First-principles data

Calculations on GaCuLa₂ (Pmm2) with PET-OMat-S (machine-learned potential) yield an atomic volume of 24.9 Å3/atom.
Calculations on GaAl₃Sb₃P (R3m) with DFT-HSE06 yield an atomic volume of 26.8 Å3/atom.
Calculations on InSc₂S (R3̄m) with r2SCAN+rVV10 yield an atomic volume of 20.7 Å3/atom.
Calculations on Ga₂Ir (Cmcm) with DFT-r2SCAN yield an atomic volume of 15.3 Å3/atom. Experimentally, it has a volume of 15.32 Å³/atom (diffraction).
Calculations on V₄Sr₂KSi₂N₁₁ (P4bm) with DFT-r2SCAN yield an atomic volume of 13.9 Å3/atom.
Calculations on Y₆AlMgC₂ (P4/mmm) (1 + 1 superlattice) with r2SCAN+D3(BJ)-ATM yield an atomic volume of 23.9 Å3/atom.
Calculations on IrSe₂ (Pa3̄) with DFT (LDA) yield an atomic volume of 18.3 Å3/atom. Experiment gives IrSe2 (Pnma) a volume of 19.35 Å³/atom (diffraction).
With PET-OMAD-S (machine-learned potential), we obtain for Si₃C₂Ge (C222) (at 6 GPa) an atomic volume of 12.8 Å3/atom.